DFT results

[GFN1-xTB (tight binding)] alpha-Ti (space group P63/mmc), +1.6% biaxial strain in the (0001) plane, other dimensions held: lowest zone-center optical phonon frequency (negative if imaginary) = 151.2 cm-1
[r2SCAN+rVV10] monoclinic BiNbO4 (space group #15): E_hull (compound itself excluded from the hull) = 10 meV/atom
[DFT (PBE)] monoclinic Y2HfGeO7 (space group #8): CBM effective mass = 0.57 m₀
[hybrid DFT (HSE06)] zinc-blende AlSb, uniaxial strain ε = +3% along [110]: calculated band gap = 1.53 eV; vs lab value: unstrained AlSb (F-43m): band gap = 1.6 eV
[DFT (r2SCAN)] TbNbO4 (space group C2/c): formation energy from the elements = -3.48 eV per atom
[hybrid DFT (HSE06)] cubic Ra2YSbO6 (space group #225): calculated direct gap E_g^dir = 5.33 eV
[DFT (PBEsol)] tetragonal SrWSe4 (space group #88): CBM effective mass = 0.77 m₀
[r2SCAN+rVV10] tetragonal PdUO4 (space group #139), spin-paired calculation: formation energy from the elements = -2.22 eV per atom
[r2SCAN+rVV10] tetragonal LiAgHgI4 (space group #82): calculated direct gap E_g^dir = 1.97 eV
[DFT (r2SCAN)] cubic ScMgAl2 (space group #225): calculated band gap = 0.00 eV
[an independent-particle absorption spectrum (r2SCAN, shifted to HSE06's gap)] CsF3 (space group Pa-3): birefringence at 589 nm = 0.000, refractive index n (λ = 589 nm) = 1.66, calculated absorption onset relative to the band gap = 0.04 eV
[AM05] tetragonal LiPN2 (space group #122), +2% uniaxial deformation along [100], cell otherwise fixed: calculated band gap = 3.72 eV